Calculations on Sc4RuAg3 (space group P4/mmm) with vdW-DF2 yield a cell volume per atom of 20.5 Å^3/atom. With SCAN+rVV10, we obtain for CaY2AlO (space group P4/mmm) a cell volume per atom of 21.1 Å^3/atom. With PET-OMAD-S (machine-learned potential), we obtain for CaGa2Se2Te2 (space group Cccm) (+2.4% (001) biaxial strain) a cell volume per atom of 28.4 Å^3/atom. With HSE06, we obtain for LiIrTe2 (space group R-3m) a cell volume per atom of 23.1 Å^3/atom. Calculations on MgZn2O3 (space group I-4m2) (+2% (110) biaxial strain) with r²SCAN yield a cell volume per atom of 11.9 Å^3/atom. With r²SCAN, we obtain for Ti3B2 (space group Pnnm) a cell volume per atom of 12.0 Å^3/atom. With r²SCAN, we obtain for K3NO4 (potassium orthonitrate) (space group Pnma) a cell volume per atom of 15.3 Å^3/atom. When it is measured, the volume is 15.38 Å³/atom (diffraction). With r2SCAN+rVV10, we obtain for UOBr (space group R-3m) a cell volume per atom of 22.4 Å^3/atom. Calculations on ZnN6 (space group P2_1/c) (+1.5% [010] uniaxial strain) with rVV10 yield a cell volume per atom of 14.0 Å^3/atom. With r2SCAN+rVV10, we obtain for Pr3SbTe2 (space group C2/m) a cell volume per atom of 32.8 Å^3/atom. With r2SCANh, we obtain for La2SnO5 (space group Pnma) a cell volume per atom of 15.4 Å^3/atom. Calculations on Pd8SiAs2 (space group C2/m) with r²SCAN yield a cell volume per atom of 15.0 Å^3/atom.